monoclinic EuRbPS4 (space group P21/m, monoclinic) / r²SCAN+rVV10 shifted to the HSE06 gap / refractive index at 589 nm (at 34° from c): 2.13 / refractive index at 589 nm (at 15° from a): 2.24 / refractive index at 589 nm (along b): 2.26
trigonal Bi2Ca2Se5 (space group P-3m1, trigonal), negative charge carriers (e⁻) / r²SCAN+SOC (remark: The undoped crystal's own electrons and holes change the coefficient by 10 μV/K or more up to 10¹⁸ per cm³ at 600 K and up to 10¹⁹ at 900 K, and the second set's often at heavier doping and lower temperature too. Those values hang on the gap, and on giving electrons and holes the same relaxation time. r2SCAN usually makes a gap too narrow. HSE06 gives these bands a gap of 0.72 eV) / highest power factor over relaxation time (with a coefficient of at least 100 microvolt per K, 300 K): 1.9 ×10¹⁰ W/(m K² s) / highest power factor over relaxation time (with a coefficient of at least 100 microvolt per K, 600 K): 6.3 ×10¹⁰ W/(m K² s)
PbSe(110) (Fm-3m)/HfO2(100) (P42/nmc) junction / r²SCAN+rVV10 / work of separation: 0.811 J/m² / shortest distance across: 2.34 Å / interface dipole: 0.522 eV
GeBi2Se2Te2 (space group R-3m) / GGA-PBEsol (remark: without LO-TO splitting) / highest zone-center phonon frequency: 156 cm-1
Zr3Ge2 (space group P4/mbm) / r²SCAN / plasma frequency: 3.36 eV / rms Fermi velocity: 3.30 ×10⁵ m/s / resistivity times mean free path: 14.9 ×10⁻¹⁶ Ω m² / lowest plasma frequency: 3.20 eV / highest plasma frequency: 3.66 eV / resistivity times mean free path along best axis: 12.5 ×10⁻¹⁶ Ω m²
WTa2S4Se2 (space group P-6m2), -3% biaxial strain in the (0001) plane / rev-vdW-DF2 / density of states within about 0.2 eV of the Fermi level: 0.550 states/eV per atom / energy relative to the unstrained cell: 29.26 meV/atom / mean in-plane stress, positive in tension: -8.064 GPa
orthorhombic MnYB2 (space group Pnma, orthorhombic) / GGA-PBEsol / bulk modulus: 184 GPa
monoclinic Ga2NiY2 (space group C2/m, monoclinic) / r²SCAN / mean Bader charge (Y): 1.61 e / mean Bader charge (Ni): -1.03 e / mean Bader charge (Ga): -1.10 e
trigonal YCeGeCl2 (space group P3m1, trigonal) / r²SCAN+rVV10 / electron density of states mass: 1.1 m_e / effective density of conduction states at 300 K: 2.8e+19 per cm³ / distance to the next conduction band of its spin: 0.00 eV / hole density of states mass: 20 m_e / effective density of valence states at 300 K: 2.2e+21 per cm³ / distance to the next valence band of its spin: 0.00 eV
triclinic C44H32 (space group P-1, triclinic) / r²SCAN+rVV10 / volume: 9.3 Å³/atom; vs measured: volume 9.82 Å³/atom (173 K, diffraction)
orthorhombic CoLa2N (space group Immm, orthorhombic) / r²SCAN+rVV10 / elastic constant (C44): 6.9 GPa / elastic constant (C55): 15.4 GPa / elastic constant (C66): 19.7 GPa
monoclinic AlInZn3N4 (space group P21/c, monoclinic) / r²SCAN / formation energy: -0.35 eV/atom
orthorhombic AgLi2PS4 (space group Pmn21, orthorhombic) / r²SCAN / electron density of states mass: 3.0 m_e / effective density of conduction states at 300 K: 1.3e+20 per cm³ / distance to the next conduction band: 0.00 eV / hole mass: 2.7 m_e / hole density of states mass: 4.8 m_e / effective density of valence states at 300 K: 2.6e+20 per cm³
TmS2 (space group P4/nmm), (001) surface / r²SCAN+rVV10 / surface energy: 0.77 J/m2
rock-salt BaS (space group Fm-3m) / HSE / electronic permittivity: 4.29 / refractive index: 2.07 / birefringence: 0.000 / reflectance below the gap: 0.122 / electronic polarisability: 8.15 Å³ per formula unit; vs measured: electronic permittivity 4.64 (rock-salt), refractive index 2.155 (at 589 nm)
triclinic CsC4O3N2H4I (space group P-1, triclinic), holes / HSE06+SOC / highest power factor over relaxation time (300 K): 7.1 ×10¹⁰ W/(m K² s) / highest power factor over relaxation time (600 K): 7.4 ×10¹⁰ W/(m K² s) / highest power factor over relaxation time (900 K): 7.1 ×10¹⁰ W/(m K² s)
orthorhombic Ca8N2P2TeSe (space group Amm2, orthorhombic) / GGA-PBEsol (remark: doubtful: the cell and its end members may not have kept one structure) / energy of mixing from Ca4NPTe and Ca4NPSe in the Cmcm structure: 2.434 meV/atom
monoclinic C14H24Si2 (space group C2/m, monoclinic) / HSE06+D3 / volume: 9.8 Å³/atom; vs measured: volume 10.27 Å³/atom (173 K, diffraction)
orthorhombic CuCoMg (space group Imma, orthorhombic), double counting: fixed, bands: pbesol, kelvin: 600 / PBEsol+DMFT at 600 K with a fixed double counting / magnetic ions' share of the states at the poorer edge of the gap by DMFT, taken as 0 if there is no gap or a wide band sets it: 0.00 %
Hf3Ti2Se9Te (space group P3m1), neutral H interstitial, 45-atom cell / SG4 / density of states within about 0.4 eV of the Fermi level: 0.300 states/eV per atom
BiMnInO6 (space group P-31c) / r²SCAN+U / bulk modulus: 165 GPa
rhombohedral NiCuF6 (space group R-3, rhombohedral), (01-12) face, half a plane of F termination above 2 F and CuNi, from the bulk band edges / r²SCAN+U / surface electron affinity: 8.87 eV
orthorhombic W6Nb5Ta (space group Immm, orthorhombic) / r²SCAN / states at the Fermi level: 0.63 per eV per atom
trigonal ordered Mg0.5Zn0.5S (space group P3m1, trigonal), at T = 600 K / r²SCAN / cubic forces at classical thermal displacements percent of harmonic: 30 / four phonon percent of heat carrying phonons scattering: 19 / tunnelling percent of conductivity: 2
KLaRu2O6 (space group P4/mmm) / WC (remark: doubtful) / net magnetic moment: 0.00 μB/atom
orthorhombic LuSi (space group Cmcm, orthorhombic), fixed HfSi cell / r²SCAN (remark: doubtful) / mean Fermi velocity: 4.581 10⁵ m/s
monoclinic K3YbS3O12 (space group Cc, monoclinic) / r²SCAN / energy above hull: 0.0 meV/atom / cohesive energy: 4.62 eV/atom / density: 3.33 g/cm³ / formation energy with spin-orbit coupling: -2.127 eV/atom
cubic BC (space group Fm-3m, cubic) / G₀W₀@r²SCAN / lifetime of electrons at 2 eV by G0W0: 8.0 fs / inelastic mean free path of electrons at 2 eV by G0W0: 5.7 nm / inelastic mean free path of electrons at 5 eV by G0W0: 4.7 nm / lifetime of holes at 2 eV by G0W0: 10.6 fs / inelastic mean free path of holes at 2 eV by G0W0: 15.2 nm
trigonal RhNaS2 (space group P-3m1, trigonal), [11-20] axis strained uniaxially by +1% / r²SCAN+D3(BJ)-ATM / static dielectric constant: 11.9
rhombohedral SnNa2TeO6 (space group R-3, rhombohedral) / GGA-PBEsol / mean electron effective mass: 0.53 m_e
orthorhombic ZnNiPt2 (space group Cmmm, orthorhombic) / HSE / lowest optical phonon at the zone centre (negative if imaginary): 51.61 cm⁻¹
rhombohedral NbIn2LiO6 (space group R3, rhombohedral) / r²SCAN / lowest optical phonon at the zone centre (negative if imaginary): 118.3 cm⁻¹ / mean electronic relative permittivity: 4.293 / long-wavelength refractive index (mean over directions): 2.072 / birefringence (extraordinary less ordinary index): -0.093